Values from experiment

When C6H11O10N9 (P21, 72 atoms per cell, 173 K, diffraction) is measured, the cell volume V is 712.7 Å³, or 9.90 Å³ per atom.
When HoBPd3 (Pm-3m, Z = 1, diffraction) is measured, the cell volume V is 70.24 Å³, or 14.05 Å³ per atom.
Researchers measured Bi2O3 (β, P-421c, Z = 4) and found that its cell volume V is 337.6 Å³, or 16.88 Å³ per atom.
When NaBH4O4 (P21/c, Z = 4, diffraction) is measured, the cell volume V is 355.4 Å³, or 8.88 Å³ per atom.
Researchers measured K2Ca4Si8O21 (P-1, Z = 1, 298 K, diffraction) and found that its cell volume V is 481.3 Å³, or 13.75 Å³ per atom.
When Hg3O2(SO4) (schuetteite, P3121, 30 atoms per cell) is measured, the cell volume V is 429.7 Å³, or 14.32 Å³ per atom.
Researchers measured Rb2PbO3 (Cmc21, 24 atoms per cell, diffraction) and found that its cell volume V is 488.2 Å³, or 20.34 Å³ per atom.
Researchers measured TmGa3Ru (Pm-3m, 15 atoms per cell, diffraction) and found that its cell volume V is 256.3 Å³, or 17.09 Å³ per atom.
When Pr6Fe13Pb (I4/mcm, 80 atoms per cell, diffraction) is measured, the cell volume V is 1548 Å³, or 19.35 Å³ per atom.
Researchers measured CsYbF3 (Pm-3m, Z = 1, powder) and found that its cell volume V is 98.16 Å³, or 19.63 Å³ per atom.
Researchers measured Nd(OH)3 (hexagonal, P63/m, 14 atoms per cell) and found that its cell volume V is 133.7 Å³, or 9.55 Å³ per atom.
When C3H7O2N (Pna21, Z = 4, 293 K, diffraction) is measured, the cell volume V is 422.9 Å³, or 8.13 Å³ per atom.